| Crystal | Symmetry | Method | Result | lab value |
|---|---|---|---|---|
| monoclinic SrTaF7 | P21/m, no. 11 | DFT-r2SCAN | Vzz at the Sr nucleus 1.41 ×10²¹ V/m²; EFG asymmetry (Sr) 0.97; size of the Sr NMR quadrupolar coupling CQ 10.4 MHz; highest Sr NQR frequency 1.59 MHz; Vzz at the Ta nucleus -8.40 ×10²¹ V/m²; EFG asymmetry (Ta) 0.27 | - |
| tetragonal La2Cu3Ga5 | P-4m2, no. 115 | DFT-r2SCAN | Vzz at the La nucleus -4.47 ×10²¹ V/m²; EFG asymmetry (La) 0.09; size of the La NMR quadrupolar coupling CQ 22.3 MHz; highest La NQR frequency 4.77 MHz | - |
| Tl2AcSbS4 | Imma | r2SCAN+rVV10 | Vzz at the Ac nucleus -28.1 ×10²¹ V/m²; EFG asymmetry (Ac) 0.29; Vzz at the Sb nucleus -2.34 ×10²¹ V/m²; EFG asymmetry (Sb) 0.90; size of the Sb NMR quadrupolar coupling CQ 30.8 MHz; highest Sb NQR frequency 8.27 MHz | - |
| hexagonal BaO (barium oxide) | P63/mmc, no. 194 | r2SCAN+rVV10 | Vzz at the Ba nucleus -1.10 ×10²¹ V/m²; EFG asymmetry (Ba) 0.00; size of the Ba NMR quadrupolar coupling CQ 6.27 MHz; highest Ba NQR frequency 3.13 MHz; Vzz at the O nucleus -0.37 ×10²¹ V/m²; EFG asymmetry (O) 0.00 | - |
| Hg5In2Se8 | I-4m2 | r2SCAN+rVV10 | Vzz at the In nucleus -4.33 ×10²¹ V/m²; EFG asymmetry (In) 0.12; size of the In NMR quadrupolar coupling CQ 80.9 MHz; highest In NQR frequency 13.5 MHz | - |
| monoclinic BiRhTe | P21/c, no. 14 | DFT-r2SCAN | Vzz at the Bi nucleus 69.7 ×10²¹ V/m²; EFG asymmetry (Bi) 0.12; size of the Bi NMR quadrupolar coupling CQ 712 MHz; highest Bi NQR frequency 118 MHz; Vzz at the Rh nucleus -1.41 ×10²¹ V/m²; EFG asymmetry (Rh) 0.44 | - |
| orthorhombic RbGe3P3 | Pmc21, no. 26 | r2SCAN+rVV10 | Vzz at the Rb nucleus 6.30 ×10²¹ V/m²; EFG asymmetry (Rb) 0.91; size of the Rb NMR quadrupolar coupling CQ 20.3 MHz; highest Rb NQR frequency 11.5 MHz | - |
| orthorhombic Fe15Ge | Cmmm, no. 65 | DFT-r2SCAN | Vzz at the Ge nucleus -1.12 ×10²¹ V/m²; EFG asymmetry (Ge) 0.33; size of the Ge NMR quadrupolar coupling CQ 5.30 MHz; highest Ge NQR frequency 0.876 MHz | - |
| monoclinic Ba2ThPuS6 | P21/c, no. 14 | r2SCAN+rVV10 | Vzz at the Ba nucleus -4.95 ×10²¹ V/m²; EFG asymmetry (Ba) 0.07; size of the Ba NMR quadrupolar coupling CQ 28.2 MHz; highest Ba NQR frequency 14.1 MHz; Vzz at the Th nucleus -4.20 ×10²¹ V/m²; EFG asymmetry (Th) 0.61 | - |
| CeVO4F | C2/m | DFT-r2SCAN | Vzz at the Ce nucleus -8.09 ×10²¹ V/m²; EFG asymmetry (Ce) 0.74; Vzz at the V nucleus 4.58 ×10²¹ V/m²; EFG asymmetry (V) 0.46; size of the V NMR quadrupolar coupling CQ 5.76 MHz; highest V NQR frequency 1.21 MHz | - |
| tetragonal VW2Cr | P4/mmm, no. 123 | DFT-r2SCAN | Vzz at the Cr nucleus -1.13 ×10²¹ V/m²; EFG asymmetry (Cr) 0.00; size of the Cr NMR quadrupolar coupling CQ 4.10 MHz; highest Cr NQR frequency 2.05 MHz | - |
| orthorhombic KNa5Te3 | Cmcm, no. 63 | r2SCAN+rVV10 | Vzz at the K nucleus 1.54 ×10²¹ V/m²; EFG asymmetry (K) 0.11; size of the K NMR quadrupolar coupling CQ 2.24 MHz; highest K NQR frequency 1.12 MHz | - |
| cubic WMoCr4 | F-43m, no. 216 | DFT-r2SCAN | Vzz at the W nucleus 0.00 ×10²¹ V/m²; Vzz at the Mo nucleus 0.00 ×10²¹ V/m²; Vzz at the Cr nucleus -1.96 ×10²¹ V/m²; EFG asymmetry (Cr) 0.00; size of the Cr NMR quadrupolar coupling CQ 7.09 MHz; highest Cr NQR frequency 3.55 MHz | - |
| hexagonal Y3FeGa3Ge2 | P-62m, no. 189 | DFT-r2SCAN | Vzz at the Y nucleus -2.36 ×10²¹ V/m²; EFG asymmetry (Y) 0.02; Vzz at the Fe nucleus -1.79 ×10²¹ V/m²; EFG asymmetry (Fe) 0.00; Vzz at the Ga nucleus -9.47 ×10²¹ V/m²; EFG asymmetry (Ga) 0.06 | - |
| monoclinic ZrTi2Pd8 | C2/m, no. 12 | DFT-r2SCAN | Vzz at the Zr nucleus -2.50 ×10²¹ V/m²; EFG asymmetry (Zr) 0.97; size of the Zr NMR quadrupolar coupling CQ 10.7 MHz; highest Zr NQR frequency 2.83 MHz; Vzz at the Ti nucleus -0.36 ×10²¹ V/m²; EFG asymmetry (Ti) 0.55 | - |
| monoclinic RbHI3 | C2/m, no. 12 | r2SCAN+rVV10 | Vzz at the Rb nucleus 1.90 ×10²¹ V/m²; EFG asymmetry (Rb) 0.08; size of the Rb NMR quadrupolar coupling CQ 6.13 MHz; highest Rb NQR frequency 3.07 MHz; Vzz at the H nucleus 0.96 ×10²¹ V/m²; EFG asymmetry (H) 0.03 | - |
| cubic LaRuF6 | Fm-3m, no. 225 | DFT-r2SCAN | Vzz at the La nucleus -5.65 ×10²¹ V/m²; EFG asymmetry (La) 0.00; size of the La NMR quadrupolar coupling CQ 28.2 MHz; highest La NQR frequency 6.03 MHz; Vzz at the Ru nucleus -24.7 ×10²¹ V/m²; EFG asymmetry (Ru) 0.00 | - |
| monoclinic Bi2Cu(SeO3)4 | P21/c, no. 14 | r2SCAN+U | Vzz at the Bi nucleus -13.2 ×10²¹ V/m²; EFG asymmetry (Bi) 0.45; size of the Bi NMR quadrupolar coupling CQ 134 MHz; highest Bi NQR frequency 22.0 MHz; Vzz at the Cu nucleus -9.21 ×10²¹ V/m²; EFG asymmetry (Cu) 0.10 | - |
| rhombohedral Cr2GeVTe6 | R3, no. 146 | r2SCAN+rVV10 | Vzz at the Ge nucleus 1.20 ×10²¹ V/m²; EFG asymmetry (Ge) 0.00; size of the Ge NMR quadrupolar coupling CQ 5.70 MHz; highest Ge NQR frequency 0.951 MHz; Vzz at the V nucleus 4.60 ×10²¹ V/m²; EFG asymmetry (V) 0.00 | - |
| Tl3Cd2UTe6 | C2/m | r2SCAN+rVV10 | Vzz at the Cd nucleus -1.37 ×10²¹ V/m²; EFG asymmetry (Cd) 0.30 | - |
| tetragonal Ag2Te (silver telluride) | P4212, no. 90 | r2SCAN+rVV10 | Vzz at the Ag nucleus -12.0 ×10²¹ V/m²; EFG asymmetry (Ag) 0.43; Vzz at the Te nucleus 9.13 ×10²¹ V/m²; EFG asymmetry (Te) 0.00 | - |
| ThCr2Si2-type BaRu2As2 | I4/mmm, no. 139 | DFT-r2SCAN | Vzz at the Ba nucleus -11.8 ×10²¹ V/m²; EFG asymmetry (Ba) 0.00; size of the Ba NMR quadrupolar coupling CQ 67.3 MHz; highest Ba NQR frequency 33.7 MHz; Vzz at the Ru nucleus 4.39 ×10²¹ V/m²; EFG asymmetry (Ru) 0.00 | - |
| hexagonal lanthanum hydroxide | - | DFT-r2SCAN | Vzz at the La nucleus -5.17 ×10²¹ V/m²; EFG asymmetry (La) 0.00; size of the La NMR quadrupolar coupling CQ 25.8 MHz; highest La NQR frequency 5.52 MHz; Vzz at the O nucleus 13.1 ×10²¹ V/m²; EFG asymmetry (O) 0.05 | quadrupole coupling = 22 MHz (for La, for ¹³⁹La, by nuclear magnetic resonance, on a powder) |
| hexagonal Sr2PdAuSb2 | P-6m2, no. 187 | r2SCAN+rVV10 | Vzz at the Sr nucleus -0.58 ×10²¹ V/m²; EFG asymmetry (Sr) 0.00; size of the Sr NMR quadrupolar coupling CQ 4.31 MHz; highest Sr NQR frequency 0.719 MHz; Vzz at the Pd nucleus 4.24 ×10²¹ V/m²; EFG asymmetry (Pd) 0.00 | - |
| monoclinic AuRh2Te4 | C2/m, no. 12 | DFT-r2SCAN | Vzz at the Rh nucleus 2.07 ×10²¹ V/m²; EFG asymmetry (Rh) 0.98 | - |
| Hg3SnTe2F6 | C2/m | r2SCAN+rVV10 | Vzz at the Sn nucleus 4.21 ×10²¹ V/m²; EFG asymmetry (Sn) 0.04; Vzz at the Te nucleus -18.0 ×10²¹ V/m²; EFG asymmetry (Te) 0.69 | - |
| orthorhombic SrPd3Ge | Imma, no. 74 | DFT-r2SCAN | Vzz at the Sr nucleus 1.30 ×10²¹ V/m²; EFG asymmetry (Sr) 0.16; size of the Sr NMR quadrupolar coupling CQ 9.58 MHz; highest Sr NQR frequency 1.59 MHz; Vzz at the Ge nucleus -12.1 ×10²¹ V/m²; EFG asymmetry (Ge) 0.06 | - |
| hexagonal GdAg2Zn3 | P6/mmm, no. 191 | DFT-r2SCAN | Vzz at the Zn nucleus -3.08 ×10²¹ V/m²; EFG asymmetry (Zn) 0.59; size of the Zn NMR quadrupolar coupling CQ 9.09 MHz; highest Zn NQR frequency 2.57 MHz | - |
| orthorhombic SrAg4Au2 | Cmmm, no. 65 | DFT-r2SCAN | Vzz at the Sr nucleus 3.79 ×10²¹ V/m²; EFG asymmetry (Sr) 0.04; size of the Sr NMR quadrupolar coupling CQ 27.9 MHz; highest Sr NQR frequency 4.65 MHz | - |
| monoclinic NaCeO(AsO4) | C2/c, no. 15 | DFT-r2SCAN | Vzz at the As nucleus -1.52 ×10²¹ V/m²; EFG asymmetry (As) 0.53; size of the As NMR quadrupolar coupling CQ 11.5 MHz; highest As NQR frequency 6.00 MHz | - |
| AuScSe2 | R-3m | r2SCAN+rVV10 | Vzz at the Sc nucleus -0.32 ×10²¹ V/m²; EFG asymmetry (Sc) 0.00; size of the Sc NMR quadrupolar coupling CQ 1.73 MHz; highest Sc NQR frequency 0.370 MHz; Vzz at the Se nucleus 15.9 ×10²¹ V/m²; EFG asymmetry (Se) 0.00 | - |
| Mg3In2Sn2 | C2/m | DFT-r2SCAN | Vzz at the In nucleus -4.50 ×10²¹ V/m²; EFG asymmetry (In) 0.13; size of the In NMR quadrupolar coupling CQ 84.0 MHz; highest In NQR frequency 14.0 MHz; Vzz at the Sn nucleus 7.19 ×10²¹ V/m²; EFG asymmetry (Sn) 0.01 | - |